Computed values

With a hybrid's calculation of manganese's light (HSE06 ΔSCF on r2SCAN+U's structure, scaled to measurement), we obtain for Sr2Ca3F10 in R-3m (ion: Mn2+) a photon energy of Mn(II) emission of 2.48 eV.